First-principles data

Cr8Fe (space group I4/mmm) | r2SCAN | energy above hull: 96 meV/atom | cohesive energy: 3.52 eV/atom | states at Fermi level: 0.13 per eV per atom | unenhanced Sommerfeld coefficient: 2.88 mJ/(mol K²) | density: 6.87 g/cm³
iron germanide (FeGe) (space group I4/mmm) | r2SCAN | energy above hull: 102 meV/atom | cohesive energy: 4.22 eV/atom | states at Fermi level: 0.48 per eV per atom | unenhanced Sommerfeld coefficient: 2.24 mJ/(mol K²) | density: 7.33 g/cm³; vs observed: FeGe (P213): Sommerfeld coefficient 10.6 mJ/(mol K²) (at low temperatures, from the heat capacity, on single crystals)